First-principles data

compound; space group; system; theory; remark; result; experiment
MoTeS; R3m; -; r2SCAN+rVV10 shifted to the HSE06 gap; -; "computed absorption threshold measured from the band-gap energy 0.86 eV; optical absorption edge at 10 μm⁻¹ (direct transitions only) 1.82 eV; optical absorption coefficient for vertical transitions at a wavelength of 589 nm 27 per μm; ideal PCE at 0.5 μm absorber thickness (direct transitions only) 11.4 %"; -
C9H7NaO7; P-1; (101) surface, ending in O over H, from the bulk band edges; HSE06; -; valence band maximum below the vacuum level 7.3 eV; -
Ag3IrCl6F2; C2/m; -; r²SCAN; -; "PDOS(EF) of silver 4d orbitals per eV per atom of Ag 0.57; PDOS(EF) of iridium 5d orbitals per eV per atom of Ir 1.76; PDOS(EF) of chlorine 3p orbitals per eV per atom of Cl 0.34; PDOS(EF) of fluorine 2p orbitals per eV per atom of F 0.31"; -
(0 0 1)-oriented ZnGeAsP surface; I2_12_12_1; -; r²SCAN; may be polar; E_surf 1.0 J/m^2; -
Ir2ZnGa; P4/mmm; -; LDA; -; "elastic stiffness constant C33 396.5 GPa; elastic stiffness constant C44 127.0 GPa; Poisson's ratio νH in the Hill approximation 0.310; isotropic aggregate VP 5.060 km/s; transverse wave speed cT in a polycrystalline solid 2.655 km/s; Debye characteristic temperature from elastic data 373.4 K"; -
Hg2SbI2; P-1; -; HSE06+D3(BJ); -; lowest Γ-point phonon frequency excluding acoustic modes (imaginary reported as negative) 24.60 cm-1; -
alpha-PtO2; P6_3mc; -2% (0001) biaxial strain; r2SCAN+D3(BJ); -; computed energy band gap 1.9 eV; PtO2 (P-3m1): band gap = 1.3 eV (film, optical)
(1 0 0)-oriented spinel MgSc2S4 surface; -; -; r²SCAN; -; E_surf 0.6 J/m^2; -
SrY2Se4; Cmcm; 300 K; r2SCAN+rVV10; -; "100 × F_cubic/F_harmonic at classical thermal displacements 19; 4ph percentage of the scattering rate of heat-carrying modes 20; percentage contribution of tunneling to thermal conductivity 11"; -
Mg3Cd5SbN; Cm; -; r²SCAN; -; "ρ 6.67 g/cm³; energy above the convex hull of competing phases 35 meV per atom; energy of cohesion 2.12 eV per atom; DOS at EF 0.17 per eV per atom"; -
BaGa2Sb2O7; R32; gap: HSE06, wavelength: 589, thickness: 500; r²SCAN; -; computed Kane energy at the minimum direct band gap 2.33 eV; -
PbSn2GeBr8; P2/m; -; r2SCAN+rVV10; -; "hole mass 15° off [10−1] 0.48 m_0; hole mass 17° off [101] 0.78 m_0; hole mass along the b-axis 1.1 m_0"; -
Mn2CoNi; Cmmm; -; PET-OMat-S (machine-learned potential); -; Debye characteristic temperature from elastic data 536.0 K; -
Y2Mn5Co12; R-3m; -; r²SCAN; -; "ρλ figure of merit along the worst transport axis 26.5 ×10⁻¹⁶ Ω m²; current spin polarisation P 81 %"; -
Ca2TiIr4Si3; P-4m2; 193Ir Mössbauer spectrum; r²SCAN; -; mean isomer shift δ with respect to metallic iridium 0.96 mm/s; -
BaBe2(PO4)2; P-3m1; -; r²SCAN; -; "E_hull 0.0 meV per atom; energy of cohesion 5.94 eV per atom; ρ 3.48 g/cm³"; BaBe2(PO4)2 (minjiangite, P6/mmm): density = 3.507 g/cm³ (single crystal, X-ray density)